compound  symmetry  system  theory  computed band gap [eV]  measured
CH6N4O4  P2_1/c  at a pressure of 2 GPa  HSE06+D3  3.59  -
CdGaCl4  P-1  -  HSE06  3.69  -
PbFCl-type calcium hydride chloride  -  -  HSE06  4.94  -
Ga(NO2)(NO3)4  I-4  -  DD-RSH-CAM with spin-orbit coupling  7.48  -
Ba2HfZrO6  Fm-3m  -  HSE06  4.91  -
Ca3Mn2SbO9  P-1  -  HSE06  0.59  -
LaLuScMg3  I4/mmm  -  HSE06  0.00  -
strontium copper oxychloride (Sr2CuO2Cl2)  I4/mmm  -  B3LYP  2.55  optical gap 2.0 eV (roughly, at the peak of the charge-transfer exciton, at an unstated temperature, from the optical absorption spectrum)
Li4Ba2InSb3  P-4m2  -  HSE06  0.00  -
bismuth sulfate (Bi2(SO4)3)  R-3  -  HSE06  5.98  -
X2-Y2SiO5  C2/c  -  GW (G₀W₀@r²SCAN)  7.31  optical gap 6.69 eV (8 K)
KCo(SO4)2  P-1  -  HSE06  2.70  -